Calculated properties

Task: estimate the PBEsol result for Na$_{4}$AgI$_{5}$ (sodium silver iodide) (space group Immm).
Answer: volume 31.4 Å³/atom

Task: estimate the PBEsol result for AgScS$_{2}$ (silver scandium sulfide) (space group I$\bar{4}$2d).
Answer: volume 23.2 Å³/atom

Task: estimate the PBEsol result for Nb2Co2In (space group P4/mbm).
Answer: volume 14.9 Å³/atom

Task: estimate the LDA result for LaSF (space group P6$_{3}$/mmc).
Answer: volume 18.4 Å³/atom
Experiment gives LaSF (P4/nmm) a volume of 19.09 Å³/atom (diffraction).

Task: estimate the r2SCAN+D3(BJ) result for C$_{14}$H$_{16}$N$_{2}$Se$_{6}$ (space group P$\bar{1}$) (at p = 4 GPa).
Answer: volume 10.0 Å³/atom

Task: estimate the r2SCAN result for Pd$_{9}$ZnAl$_{2}$ intermetallic (space group P4/mmm).
Answer: volume 14.5 Å³/atom

Q: What does PBEsol give for KMg$_{2}$Cd$_{2}$As$_{3}$ (potassium magnesium cadmium arsenide) (space group R$\bar{3}$m)?
A: The volume is 25.1 Å³/atom.

Task: estimate the r2SCAN+D3(BJ) result for TaMo$_{3}$S$_{4}$Te$_{4}$ (space group Pm).
Answer: volume 22.2 Å³/atom

Q: What does PET-MAD-S 1.6 (machine-learned potential) give for ZrSeS (space group P$\bar{4}$m2) (uniaxial strain ∥ [100]: -0.5%)?
A: The volume is 25.2 Å³/atom.

Q: What does r2SCAN+rVV10 give for Bi$_{3}$NbO$_{3}$ (bismuth niobium oxide) (space group P2$_{1}$) (spin-unpolarized)?
A: The volume is 21.8 Å³/atom.

Task: estimate the MACE-MPA-0 (machine-learned potential) result for rutile VO2 (space group P42/mnm).
Answer: volume 10.3 Å³/atom
In experiments on it, the volume is 9.77 Å³/atom (diffraction).

Task: estimate the r2SCAN+rVV10 result for MgGe$_{2}$Bi$_{2}$ (space group R$\bar{3}$m).
Answer: volume 26.3 Å³/atom

Q: What does r2SCAN give for La$_{2}$Pt$_{3}$Ge (lanthanum platinum germanide) (space group Pmm2)?
A: The volume is 22.7 Å³/atom.

Q: What does r2SCAN give for LiI (lithium iodide) (space group Fm$\bar{3}$m)?
A: The volume is 27.3 Å³/atom.
Experimentally, LiI (Fm-3m) has a volume of 27.00 Å³/atom (diffraction).

Q: What does PBEsol give for Cr$_{3}$MnSn$_{2}$ intermetallic (space group P4mm)?
A: The volume is 13.8 Å³/atom.

Q: What does HSE06 give for NiAs-type BeTe (space group P63/mmc)?
A: The volume is 19.0 Å³/atom.